When rhombohedral Fr4CdAs2 (francium cadmium arsenide) (#166) is calculated with r2SCAN+rVV10, the valence-band hole effective mass within the ab plane is 1.1 m₀ and the hole effective mass along c is 1.2 m₀.
We ran r2SCAN+rVV10 on C8H5ClIN3 (Pna21) and found that its E_above_hull is 386 meV atom⁻¹, its cohesive energy is 4.93 eV/atom, its theoretical density is 2.18 g cm⁻³ and its E_form (SOC) is 0.104 eV/atom.
When monoclinic Li2ZrO3 (C2/c) is calculated with RPBE, the lattice constant a is 5.584 Å, the lattice constant b is 9.125 Å, the unit cell dimension c is 5.539 Å and the ∠(a, c) is 113.88 deg. In experiments on Li2ZrO3 (C2/c), a = 5.427, b = 9.031, c = 5.423 Å (powder X-ray diffraction, on the paper's own axes).
We ran B3LYP on zinc-blende InP (#216) (on the r2SCAN+rVV10 structure) and found that its computed electronic band gap is 1.60 eV. In the lab, InP (F-43m) shows a band gap of 1.35 eV (300 K).
When a (112) slab of tetragonal Ho3PON4 (#140) (outermost layer half a plane of P2O2, subsurface N) is calculated with DFT (r2SCAN) (remark: 4f levels left out), the mean tensile surface stress (τ_11 + τ_22)/2 is 1.2 N/m.
When Be4Nb4N7 (P63/m) is calculated with hybrid DFT (HSE06), the computed smallest direct band-gap energy E_g,dir is 0.68 eV and the computed band gap including spin-orbit coupling is 0.67 eV.
When GaAs0.875P0.125/Al0.5Ga0.5As on GaAs(001) is calculated with HSE06 with spin–orbit coupling, the conduction band offset (Al0.5Ga0.5As relative to GaAs0.875P0.125) is 0.298 eV, the valence band offset (GaAs0.875P0.125 relative to Al0.5Ga0.5As) is 0.257 eV, the computed band gap E_g of GaAs0.875P0.125 is 1.40 eV and the computed band gap E_g of Al0.5Ga0.5As is 1.96 eV.
We ran DFT (r2SCAN) on SmPdIn (P-62m) and found that its phonon energy at which the cumulative resistivity at 77 K reaches 50% of its total is 10 meV.
We ran DFT (r2SCAN) on Ir3Ni4 (Imm2) and found that its density of electronic states g(E) within roughly 0.2 eV on either side of the Fermi level is 1.162 states/eV per atom, its spin polarization near the Fermi level is -28.71 % and its highest spin moment of any atom is 0.865 μB.
We ran DFT (r2SCAN) on orthorhombic Ti-Ga-Sn compound Ti3Ga2Sn (#65) and found that its gallium electric field gradient (V_zz) is -9.09 ×10²¹ V/m², its electric field gradient asymmetry η at the gallium nucleus is 0.01, its magnitude of the Ga quadrupole coupling constant is 37.6 MHz, its highest nuclear quadrupole resonance frequency of gallium is 18.8 MHz, its tin electric field gradient (V_zz) is -16.8 ×10²¹ V/m² and its electric field gradient asymmetry η at the tin nucleus is 0.13.
We ran BLYP on monoclinic In6GaAsP2Sb4 (#8) and found that its computed electronic band gap is 0.00 eV.
When the (110) surface of BiIrSe (P213) (ending in half a plane of Se over Ir) is calculated with DFT (r2SCAN), the work function Φ is 4.87 eV.
When the (11-20) surface of YNbN2 (P63/mmc) (7.9 Å film) is calculated with DFT (LDA) (remark: doubtful: it includes the strain energy of another functional's geometry), the surface energy is 2.97 J m-2.
We ran hybrid DFT (HSE06) on rhombohedral Y8GeSe3S3 (#166) and found that its computed electronic band gap is 0.00 eV.
We ran r2SCAN+rVV10 on tetragonal Cu2CrS4 (copper chromium sulfide) (#111) and found that its volume is 19.8 Å3/atom.
When fluorite-type MgH2 is calculated with PET-OMAD-S (machine-learned potential), the volume is 8.8 Å3/atom. In experiments on MgH2 (P42/mnm), the volume is 10.27 Å³/atom (diffraction).